First-principles data

Ta<sub>4</sub>InC<sub>2</sub>S in P-6m2 by r2SCAN meta-GGA => interband ε2 (0.5 eV) 50, interband ε2 (0.75 eV) 62, interband ε2 (1 eV) 54, interband ε2 (1.25 eV) 31, interband ε2 (1.5 eV) 25, interband ε2 (2 eV) 15
Ba(SCN)<sub>2</sub> in C2/c, (001) slab, N termination above C by r2SCAN meta-GGA => surface energy 0.2 J/m2
ordered In<sub>0.5</sub>Ga<sub>0.5</sub>N in Pmc2<sub>1</sub> by r2SCAN meta-GGA => computed band gap 0.8 eV; vs lab value: In0.5Ga0.5N (alloy, wurtzite, P63mc): band gap 1.75 eV (film, 295 K, optical absorption)
AuCoS<sub>2</sub> in P6<sub>3</sub>/mmc by MACE-MPA-0 (machine-learned potential) => volume 17 Å³/atom
ZnIn<sub>4</sub>Ga<sub>3</sub> in C2/m by r2SCAN meta-GGA => permittivity at 633 nm (ε1) -44, permittivity at 633 nm (ε2) 27
hcp Pd in P6<sub>3</sub>/mmc by r2SCAN + spin-orbit coupling => magnetic anisotropy constant -3.13 MJ/m³, magnetic anisotropy energy -0.29 meV per magnetic atom, spin magnetisation 0.33 T
Tb<sub>2</sub>MgCu<sub>6</sub>Al<sub>9</sub> in P6/mmm by GGA-PBEsol => density 5.60 g/cm³, states at Fermi level 0.22 per eV per atom
Gd<sub>2</sub>SnH<sub>2</sub> in I4/mmm by r2SCAN meta-GGA => nearest neighbours (Gd–H) 2.28 Å, nearest neighbours (Gd–Sn) 3.29 Å
C<sub>7</sub>H<sub>8</sub>Cl<sub>2</sub>Pt in C2/c by r2SCAN+rVV10 => energy above hull 151 meV/atom, cohesive energy 4.62 eV/atom, density 3.08 g/cm³, formation energy with spin-orbit coupling -0.094 eV/atom
LiNbOsGe in F-43m by r2SCAN meta-GGA => energy above hull 0.0 meV/atom, cohesive energy 5.43 eV/atom, density 10.53 g/cm³, formation energy with spin-orbit coupling -0.415 eV/atom
Er<sub>2</sub>TeS<sub>2</sub> in Immm by HSE06 hybrid DFT (remark: 4f levels left out) => computed band gap 2.5 eV
NiPt in P2/m by r2SCAN meta-GGA (remark: the magnetic order is undecided) => largest atomic moment 1.07 μB, magnetisation 0.55 T, size of the spin polarisation at Fermi level 49 %, lead of parallel spins over the best other order 0.0 meV per magnetic atom; vs lab value: Ni0.5Pt0.5 (alloy, Fm-3m): ordered moment 0.28 μB (for Ni, magnetic diffuse neutron scattering); NiPt (disordered, Fm-3m): saturation moment per atom 0.25 μB (disordered, vibrating sample magnetometer)
CsKSiTeS2 in C2/m by r2SCAN+rVV10 => mean electron mass 1.10 m_e
Na<sub>2</sub>RhSbSe<sub>4</sub> in P2<sub>1</sub>/m, 2 + 2 superlattice by PET-OMat-S (machine-learned potential) => energy of formation -0.6 eV/atom
SrNiP in P6<sub>3</sub>/mmc by r2SCAN meta-GGA => resistivity times mean free path along worst axis 200 ×10⁻¹⁶ Ω m²
Mg<sub>2</sub>ZnSe<sub>2</sub>S in Cmc2<sub>1</sub> by r2SCAN meta-GGA => static permittivity 7
Zr<sub>3</sub>O in R-3c by r2SCAN meta-GGA => plasma energy 2.1 eV, root mean square Fermi speed 0.31 ×10⁶ m/s, coupling weighted logarithmic mean phonon energy 18 meV, coupling weighted root mean square phonon energy 23 meV, lambda times mean square phonon energy 120 meV², phonon energy below which half of lambda lies 19 meV
Ti<sub>2</sub>VMo<sub>2</sub> in I4/mmm by r2SCAN meta-GGA (remark: the magnetic order is undecided) => largest atomic moment 0.44 μB, magnetisation 0.18 T, size of the spin polarisation at Fermi level 15 %, lead of parallel spins over the best other order -1 meV per magnetic atom
CrF<sub>3</sub> in R-3c by r2SCAN0 => computed least direct gap 7.01 eV
Ge<sub>13</sub>C in I-4m2, +1% biaxial strain in the (001) plane by HISS (remark: doubtful) => computed smallest direct gap 0.375 eV
LiCuO in I4/mmm, electrons by HSE06 + spin-orbit coupling => Seebeck coefficient at 600 K (doping 1e+18 per cm³) -577 μV/K, Seebeck coefficient at 600 K (doping 1e+19 per cm³) -380 μV/K, Seebeck coefficient at 600 K (doping 1e+20 per cm³) -192 μV/K, Seebeck coefficient at 600 K (doping 1e+21 per cm³) -59 μV/K
K4H2ClBr in P2/m, +3% biaxial strain in the (001) plane by HSE06 hybrid DFT => lattice constant a 7.734 Å, lattice constant b 4.462 Å, lattice constant c 7.440 Å, density 1.887 g/cm³, mean distance to the nearest neighbour 3.049 Å, shortest distance from K to its first shell of neighbours 2.984 Å
Y3B2 in R-3m, on the lattice of Y3C2 by rVV10 => lowest optical phonon at the zone centre (negative if imaginary) 60.21 cm⁻¹
Co2As2O7 in C2/m, at 15 GPa by PBEsol0 => largest spin moment on one atom 2.666 μB